ScHf2Mn9 (P1) | DFT-r2SCAN | elastic tensor component C11 155 GPa | elastic tensor component C12 30.0 GPa | elastic tensor component C13 26.8 GPa | elastic tensor component C22 167 GPa | elastic tensor component C23 11.2 GPa | elastic tensor component C33 168 GPa
monoclinic C₆H₆AgLiN₄ (P2₁/c) | r²SCAN+rVV10 shifted to the HSE06 gap | direct absorption edge (α = 1 μm⁻¹) 4.56 eV | calculated onset energy in excess of the band gap E_g 0.03 eV | direct absorption edge (α = 10 μm⁻¹) 4.60 eV | absorption coefficient at 589 nm from direct transitions 0.00 per μm | ideal solar cell efficiency for a 0.5 μm thick absorber with direct absorption only 0.0 %
FeRh5Al6 (Immm) | DFT-r2SCAN | mass density 7.85 g/cc | energy relative to the most stable decomposition products 2 meV atom⁻¹ | cohesive energy E_c 5.46 eV atom⁻¹ | DOS at the Fermi level 0.18 per eV per atom
monoclinic SSeSi (P2₁/c), hole transport | HSE06+SOC | peak thermoelectric power factor per relaxation time at 300 K 21 ×10¹⁰ W/(m K² s) | peak thermoelectric power factor per relaxation time at 600 K 26 ×10¹⁰ W/(m K² s) | peak thermoelectric power factor per relaxation time at 900 K 27 ×10¹⁰ W/(m K² s)
CoIrPt6 (I4/mmm) | DFT-r2SCAN | mean Bader effective charge Q_B of Co 0.78 e | mean Bader effective charge Q_B of Ir 0.00 e | mean Bader effective charge Q_B of Pt -0.13 e
orthorhombic Cu₂GeSTe₂ (Imm2) | DFT-r2SCAN | formation enthalpy -0.2 eV atom⁻¹
hexagonal Si₃N₄ (0001)/CaF₂ (111) interface | r²SCAN+rVV10 | work of separation (WoS) 1.99 J/m2 | closest atomic contact across the interface 1.70 Å | interface dipole Δ 2.20 eV
a-As₆Ge₁₁Sb₁₂Te₇₁ | r²SCAN+rVV10 (remark: a learned potential made the glass; this method failed its lab check; its conductivities tend to be low) | k_AF (T = 600 K) 0.149 W/(m K)
orthorhombic GaO₄Sb (Cmmm) | r²SCANh | static k value 12
orthorhombic Al₂O₆Se (Pnnm), temperature: 600 K | DFT-r2SCAN | κ_lat 11 W/(m K) | κ_L (isotopically pure) 11 W/(m K) | phonon thermal conductivity κ_ph in grains of size 100 nm 8.3 W/(m K) | lattice component of thermal diffusivity 2.9 mm²/s | volumetric heat capacity at constant volume 3.88 MJ/(m³ K) | mode-heat-capacity-weighted average anharmonic linewidth as a percentage of frequency 1.8
orthorhombic MoS₄Ta (Pmma), two-dimensional crystal, 3-layer | r²SCAN+D3(BJ) | WF 6.1 eV
tetragonal In₂LaMgZn (I-4m2), (1 0 0) slab, 6.7 Å slab | HISS | calculated energy band gap 0.0 eV
tetragonal Ga₃Os (P4₂/mnm), substitutional Ge impurity at the Ga site (Ge_Ga), Wyckoff site 8j, x = 0.35, y = 0.35, z = 0.27, optimal growth conditions for forming the defect | r²SCAN with HSE06 band edges | charge-state +1 formation energy (E_F at the VB maximum) -0.52 eV | charge-state 0 formation energy (E_F at the VB maximum) 0.62 eV
rhombohedral AlGa₃O₆ (R3), +3% equibiaxial strain in (0001), other strain components zero | DFT-PBEsol | electron effective mass 0.24 m0
tetragonal AsInO₄ (I4₁/amd), temperature: 300 K | DFT-r2SCAN | cutoff frequency for 50% of the phonon heat transport 78 1/cm | cutoff frequency for 90% of the phonon heat transport 185 1/cm
tetragonal Ga₃P₂Sb (I-4m2) | DFT-r2SCAN (remark: without LO-TO splitting) | highest Γ-point phonon frequency 353 1/cm [experiment: Ga3P2Sb (alloy, F-43m): highest zone-centre phonon = 335 cm⁻¹ (film, Raman scattering)]
Cs2NiPd3F12 (C2/m) | r²SCAN+U | mean atomic volume 17 Å³ per atom
orthorhombic Si₂Y₃Zn₃ (Cmcm) | DFT-r2SCAN | intensity reflection coefficient at 450 nm 41 % | intensity reflection coefficient at 550 nm 49 % | intensity reflection coefficient at 633 nm 52 % | intensity reflection coefficient at 650 nm 51 %
rhombohedral AlAsCdSe (R3m), vacant Cd site (Va_Cd) | DD-RSH-CAM | transition level ε(−1/−2) measured from the VBM 1.28 eV | transition level ε(−1/−2) measured down from the CBM 1.06 eV
rhombohedral AlAs₂Ga₄P₃ (R3m) | DFT-PBEsol (remark: doubtful) | static k value 13
hexagonal B₂LaPt₈Sr (P6/mmm) | DFT-r2SCAN | hyperbolic bandwidth 0.00 eV | mean imaginary part of the interband dielectric function from 800 to 2500 nm 37
rock-salt GaTe, shear strain of +4.5% between the [001] and [110] directions | DFT-HSE06 | lowest zone-center optical phonon frequency (negative if imaginary) 65.68 1/cm
a-Hf₀.₉₂Si₀.₀₈OxNy (N/(N+O) = 0.16) | r²SCAN+rVV10 (remark: a learned potential made the glass) | electronic contribution to the dielectric constant 4.72 | static dielectric constant (electronic + ionic) 22.1
rhombohedral CHf₂S (R3m) | DFT-r2SCAN | real permittivity ε′ at 633 nm 2.3 | Im(ε) at 633 nm 14
tetragonal CaO₅Sr₄ (I4/m), hole transport | HSE06+SOC | peak thermoelectric power factor per relaxation time at 300 K 37 ×10¹⁰ W/(m K² s) | peak thermoelectric power factor per relaxation time at 600 K 81 ×10¹⁰ W/(m K² s) | peak thermoelectric power factor per relaxation time at 900 K 100 ×10¹⁰ W/(m K² s)
BaPb2O3 (Immm) | AM05 | lowest zone-center optical phonon frequency (negative if imaginary) -177.3 1/cm
orthorhombic CdCsSe₃Y (Cmcm), Cd-on-Cs antisite (Cd_Cs) | DFT-HSE06 | transition level ε(+1/−1) measured from the VBM 1.65 eV | transition level ε(+1/−1) measured down from the CBM 1.49 eV
filled skutterudite Fe₄P₁₂Tb | DFT-r2SCAN (remark: metallic, and in good metals electrons carry most of the heat) | bulk/shear modulus ratio 1.31 | longitudinal elastic wave velocity (v_l) 7.92 km s⁻¹ | transverse elastic wave velocity v_t 4.88 km s⁻¹ | average elastic wave velocity v_m 5.38 km s⁻¹ | T_Debye 669 K | κ_ph,min 1.7 W/(m K)
hexagonal B₂In₅Ir₆ (P-62m) | DFT-r2SCAN | Ir–B nearest-neighbor distance 2.16 Å | Ir–In nearest-neighbor distance 2.69 Å
trigonal BiSb₂ (P-3m1) | r²SCAN+rVV10 | mean atoms-in-molecules (AIM) basin volume for Bi 33.5 Å3 | mean atoms-in-molecules (AIM) basin volume for Sb 31.8 Å3
orthorhombic CdInO₄Sc (Imma) | DFT-PBEsol | mean atomic volume 13 Å³ per atom
TaCoGe (P-43m) | DFT (LDA) (remark: doubtful: the average over energy may be far from the value at the Fermi level itself, and can even change the other way) | average DOS within approximately ±0.4 eV of the Fermi level 0.589 states/eV per atom